Simulation summary

TiTcPdAl in F-43m, cubic was studied in r²SCAN, where its ΔHf equals -0.73 eV/atom. Ti4MnSe8 in R-3m, rhombohedral was studied in r²SCAN (remark: doubtful), where its ΔHf equals -1.26 eV/atom. VPS3 (vanadium phosphorus trisulfide) in Pnnm, orthorhombic was studied in r2SCAN+rVV10, where its ΔHf equals -0.70 eV/atom. Within r²SCAN, CaBiGa2O6 in R3, rhombohedral is found to have a ΔHf of -1.99 eV/atom. Within SCAN+rVV10, Sc2ZrGaC in P4/mmm is found to have a ΔHf of -0.76 eV/atom. Within r²SCAN, Sc5MgGa4 in P4/mmm is found to have a ΔHf of -0.52 eV/atom. Within r²SCAN, Zr4RhAg in Cmmm, orthorhombic is found to have a ΔHf of -0.32 eV/atom. Within r2SCAN+U, quadruple perovskite DyCu3Fe4O12 in Im-3 is found to have a ΔHf of -1.57 eV/atom. Measurements on YAu2 (I4/mmm) find a formation enthalpy of -253.8 kJ/mol, or -0.8768 eV/atom (high-temperature direct synthesis calorimetry). YAu2 in I4/mmm, tetragonal was studied in r²SCAN, where its ΔHf equals -0.92 eV/atom. Rb3IrF8 in P6_3mc, hexagonal was studied in r²SCAN, where its ΔHf equals -2.39 eV/atom. GaV2O5 in P-1 was studied in r2SCAN+U, where its ΔHf equals -2.40 eV/atom. La2RhSn4 in Amm2, orthorhombic was studied in vdW-DF3-opt1 (remark: doubtful: it includes the strain energy of another functional's geometry), where its ΔHf equals -0.75 eV/atom. A configurationally random alloy of V0.375Zr0.625O2 in P2_1/c, monoclinic was studied in r²SCAN (remark: The cell didn't keep the structure that is given, since its atoms lie 0.33 Å (rms) from their sites, so its values are those of a distorted form), where its ΔHf equals -3.27 eV/atom. Cm2O2(CO3) in Cmcm, orthorhombic was studied in r²SCAN, where its ΔHf equals -2.86 eV/atom. SrPb2MnCl8 in P2/m was studied in r2SCAN+U+rVV10, where its ΔHf equals -1.75 eV/atom. Cu4NiGe2S7 in C2 was studied in r²SCAN, where its ΔHf equals -0.42 eV/atom. Sc2TeO6 (scandium tellurate) in P321, trigonal was studied in r²SCAN, where its ΔHf equals -2.70 eV/atom. Within r²SCAN, Cs2Zn3O4 in Ibam is found to have a ΔHf of -1.53 eV/atom. Within PET-MAD-S 1.6 (machine-learned potential), BeZn5Se6 in P3m1, trigonal is found to have a ΔHf of -0.86 eV/atom. Within r²SCAN, Mg12Zn2In5 in C2/m is found to have a ΔHf of -0.05 eV/atom. Within r2SCAN+U, Na2CePuBr8 in P2/m, monoclinic is found to have a ΔHf of -1.98 eV/atom. Sc8C4N in R-3m, rhombohedral was studied in r²SCAN, where its ΔHf equals -0.85 eV/atom. Within r2SCAN+U, Ni2PaO6 in C2/m, monoclinic is found to have a ΔHf of -1.97 eV/atom. Within MACE-MPA-0 (machine-learned potential), TiIrCoRu in F-43m, cubic is found to have a ΔHf of -0.11 eV/atom. Within GGA-PBEsol, KTcBr6 in R-3, rhombohedral (remark: doubtful: a missing or small moment may come from starting with too little spin, or none) is found to have a ΔHf of -0.76 eV/atom. Within r2SCAN+U, NaMgNpCl6 in P-31c is found to have a ΔHf of -2.22 eV/atom. Within r2SCAN+rVV10, Ge(TeO3)2 in P2_1/c, monoclinic is found to have a ΔHf of -1.37 eV/atom. Ba2FeNbO6 (barium ferroniobate) in Fm-3m, cubic was studied in r2SCAN+U, where its ΔHf equals -2.93 eV/atom. Within r2SCAN+rVV10, RbKZn2AsP in P3m1, trigonal is found to have a ΔHf of -0.57 eV/atom. Within r²SCAN, Ba11Bi9O30 in P-1 is found to have a ΔHf of -2.04 eV/atom. Within r2SCAN+rVV10, Ba5Sb2O2 in C2/m, monoclinic is found to have a ΔHf of -1.94 eV/atom. Sc2BeAs in Pmmn, orthorhombic was studied in GGA-PBEsol, where its ΔHf equals -0.68 eV/atom.